DFT results

Sr$_4$As (Pm$\bar{3}$m), lattice parameters set to Ba$_4$As values
functional: r²SCAN
remark: doubtful
bulk resistivity at room temperature: 172.0 μΩ-cm

TlCd$_3$Sr$_4$ (I4/mmm)
functional: PBEsol
bulk resistivity at room temperature: 32.6 μΩ-cm

NbHf$_2$Si (P4/mmm)
functional: PBEsol
bulk resistivity at room temperature: 29.5 μΩ-cm

RhLi (P$\bar{6}$m2)
functional: r²SCAN
bulk resistivity at room temperature: 9.4 μΩ-cm

kotulskite (PdTe) (P63/mmc), -1.2% biaxial strain in the (10-10) plane
functional: PBEsol
bulk resistivity at room temperature: 22.9 μΩ-cm
measured: unstrained PdTe (NiAs-type hexagonal, P63/mmc): resistivity 61.7 μΩ cm (single crystal, 300 K, four-probe resistivity)

Hf$_4$C$_3$N (Cmmm)
functional: PBEsol
bulk resistivity at room temperature: 11.8 μΩ-cm

SnZrScC (P6$_3$mc)
functional: r²SCAN
bulk resistivity at room temperature: 18.0 μΩ-cm

PbSc$_3$S (Cmcm)
functional: PBEsol
bulk resistivity at room temperature: 67.5 μΩ-cm

YRh2Si (P63/mmc)
functional: r²SCAN
bulk resistivity at room temperature: 36.0 μΩ-cm

GaAu$_4$Pt$_2$ (I4/mmm)
functional: r²SCAN
bulk resistivity at room temperature: 4.5 μΩ-cm

InAgLi$_2$ (F$\bar{4}$3m)
functional: r²SCAN
bulk resistivity at room temperature: 8.0 μΩ-cm

Ir$_7$Lu$_4$Ge$_6$ (Im$\bar{3}$m)
functional: PBEsol + spin-orbit coupling
bulk resistivity at room temperature: 50.0 μΩ-cm

ordered Ta$_{0.5}$Nb$_{0.5}$MoP$_2$ (Amm2)
functional: r²SCAN
bulk resistivity at room temperature: 20.3 μΩ-cm

ScTe (P$\bar{6}$m2)
functional: PBEsol
bulk resistivity at room temperature: 39.8 μΩ-cm

TaTi3C2N2 (I4/mmm)
functional: PBEsol
bulk resistivity at room temperature: 17.5 μΩ-cm

fcc Ag, +3% equibiaxial strain in (111)
functional: r²SCAN
bulk resistivity at room temperature: 2.1 μΩ-cm
measured: unstrained Ag (Fm-3m): resistivity 1.6 μΩ cm (bulk)